Formula & Symmetry & Case & Theory & Remark & Result & experimental value \\
\hline
niobium pentoxide & P1 & self-trapped hole polaron & r2SCAN & - & trapping energy 0.73 eV; level above valence band 1.89 eV; distortion energy 1.16 eV; hopping barrier 0.21 eV & - \\
W3Mn2B4 & Imm2 & - & r2SCAN & the magnetic order is undecided & largest atomic moment 2.90 μB; magnetisation 0.68 T; size of the spin polarisation at Fermi level 2 %; lead of parallel spins over the best other order 3 meV per magnetic atom & - \\
film of cubic Al (100) on cubic Cu₃TaTe₄ (100) & - & - & r2SCAN+rVV10 with HSE06 band edges & this method failed a lab check: a barrier's change between two metals on one substrate & electron barrier 0.643 eV; hole barrier 0.990 eV & - \\
RbInS2 & C2/c & (001) surface, ending in S over Rb, from the bulk band edges & HSE06 & - & surface ionization energy 6.08 eV & - \\
AmVSi₂O₇ & C2 & - & HSE06 & - & sizes of the largest moments within atomic spheres (Am) 5.39 μB; sizes of the largest moments within atomic spheres (V) 1.55 μB & - \\
Ba2TaMoN5 & Cmc21 & - & r2SCAN & - & distance to the next valence band 0.14 eV & - \\
AgCu₂SbS₄ & I4̄ & - & r2SCAN+rVV10 & - & formation energy -0.24 eV per atom & - \\
MnPd₅Au₆ & Immm & - & r2SCAN & - & largest spin moment within a sphere 4.34 μB & - \\
Mn₂Sc₂Se₅ & P2/c & - & r2SCAN+rVV10 & - & formation energy -1.49 eV per atom & - \\
Li3CaCuN2 & Imma & - & r2SCAN+SOC & - & valence spin splitting 0.00 meV; valence spin splitting coefficient α 0.00 eV Å; conduction spin splitting 0.00 meV; conduction spin splitting coefficient α 0.00 eV Å & - \\
TaPtCu₄ & F4̄3m & - & r2SCAN & - & formation energy -0.20 eV per atom & - \\
YbHfP₂ & R3̄m & - & r2SCAN & - & mean Bader basin volume (Yb) 14.8 Å³; mean Bader basin volume (Hf) 13.4 Å³; mean Bader basin volume (P) 25.5 Å³ & - \\
BaMn₄Se₈ & R3̄m & - & r2SCAN+rVV10 & - & shear modulus 9.3 GPa; Young's modulus 25.1 GPa; Poisson ratio 0.35; density 4.62 g/cm³; hydrostatic bulk modulus 27.0 GPa; universal anisotropy index 8.9 & - \\
Sc₂Se & P6₃mc & - & PBEsol & - & lowest optical phonon at the zone centre (negative if imaginary) 62.08 cm⁻¹ & - \\
CaNi₅Si₂ & Immm & - & r2SCAN & - & width of hyperbolic range 0.00 eV; mean interband ε2 from 800 to 2500 nm 44 & - \\
BaAgBi & P6₃/mmc & mobile electrons & r2SCAN+SOC & The undoped crystal's own electrons and holes change the coefficient by 10 μV/K or more up to 10¹⁹ per cm³ at 300 K, up to 10²⁰ at 600 K and up to 10²⁰ at 900 K, and the second set's often at heavier doping and lower temperature too. Those values hang on the overlap, and on giving electrons and holes the same relaxation time. r2SCAN can close a real gap & Seebeck coefficient at 300 K (doping 1e+18 per cm³) -32 μV/K; Seebeck coefficient at 300 K (doping 1e+19 per cm³) -97 μV/K; Seebeck coefficient at 300 K (doping 1e+20 per cm³) -116 μV/K; Seebeck coefficient at 300 K (doping 1e+21 per cm³) -32 μV/K & - \\
arsenic triselenide & C2/m & - & r2SCAN+rVV10 & - & density 5.31 g/cm³; energy above competing phases 14 meV/atom; cohesive energy 2.97 eV/atom & As2Se3 (amorphous): density = 4.58 g/cm³ (298 K); As2Se3 (phase not stated): cohesive energy = 2.93 eV per atom (heats of formation) \\
SrCa₅Pd₆ & Immm & - & r2SCAN & - & nearest neighbours (Ca–Pd) 2.98 Å; nearest neighbours (Sr–Pd) 3.15 Å & - \\
Y2PdZn3Ga4 & P-4m2 & - & r2SCAN & - & shear modulus 39.0 GPa; Young's modulus 103 GPa; Poisson ratio 0.32; density 7.00 g/cm³; hydrostatic bulk modulus 92.3 GPa; universal anisotropy index 0.24 & - \\
Si2N2O & Cmc21 & B on Si's site next to a vacancy of N & HSE06 & B_Si–v_N(+2) can rearrange into a lower defect; B_Si–v_N can rearrange into a lower defect & transition level above valence band (+2/0) 0.99 eV; transition level below conduction band (+2/0) 5.61 eV & - \\
Ag₅Se₂F & Cm & - & r2SCAN & elastically unstable & elastic constant (C11) 97.7 GPa; elastic constant (C12) 48.3 GPa; elastic constant (C13) 62.1 GPa; elastic constant (C22) 100 GPa; elastic constant (C23) 36.8 GPa; elastic constant (C33) 70.5 GPa & - \\
KLaS2 & R-3m & +1.5% uniaxial strain along [1-100] & PBEsol & - & volume 28.4 Å³ per atom & unstrained KLaS2 (R-3m): volume = 28.79 Å³/atom (300 K, diffraction) \\
Nb₅WCr₄ & P4/mmm & - & PET-OMat-S (machine-learned potential) & - & volume 15.4 Å³ per atom & - \\
HZO & Pc & H in an interstitial position (Hᵢ), ordered alloy structure & HSE06 & - & metastable transition level above valence band (+1/0) 5.26 eV; metastable transition level below conduction band (+1/0) 0.32 eV; metastable transition level above valence band (0/-1) 2.76 eV; metastable transition level below conduction band (0/-1) 2.83 eV & - \\
CsTaWO₆ & Imma & - & r2SCAN+rVV10 & - & magnetic moment 0.00 μB per atom & - \\
MgZr₃Mn₂ & P4/mmm & - & r2SCAN & - & states at the Fermi level per eV per atom of its element (Zr 4d) 0.88; states at the Fermi level per eV per atom of its element (Mn 3d) 0.36 & - \\
tetragonal NbBO₄ (100)/cubic Ge (110) stack & - & - & r2SCAN+rVV10 with HSE06 band edges & - & valence offset (film less substrate) -3.79 eV; conduction offset (film less substrate) -0.159 eV & - \\
Sc₃Rh₅Si₂ & P4/mbm & - & r2SCAN & - & interband ε2 (0.5 eV) 76; interband ε2 (0.75 eV) 41; interband ε2 (1 eV) 26; interband ε2 (1.25 eV) 19; interband ε2 (1.5 eV) 16; interband ε2 (2 eV) 13 & - \\
MoNi15Al4 & P4/mmm & - & r2SCAN & - & field gradient Vzz (Mo) 3.58 ×10²¹ V/m²; field gradient's asymmetry (Mo) 0.00; quadrupole coupling size (Mo) 1.90 MHz; highest NQR line (Mo) 0.571 MHz & - \\
chromium nitride & Cmcm & - & r2SCAN & - & elastic constant (C11) 451 GPa; elastic constant (C12) 128 GPa; elastic constant (C13) 148 GPa; elastic constant (C22) 467 GPa; elastic constant (C23) 149 GPa; elastic constant (C33) 653 GPa & - \\
hexagonal WC (112̄0) on a hexagonal MnTe (101̄2) substrate & - & - & r2SCAN+rVV10 & - & shortest distance across 1.91 Å; interface dipole 0.18 eV & - \\
CuCd₂AlS₄ & Cm & (311̄) surface & r2SCAN & - & surface energy 0.45 J/m² & - \\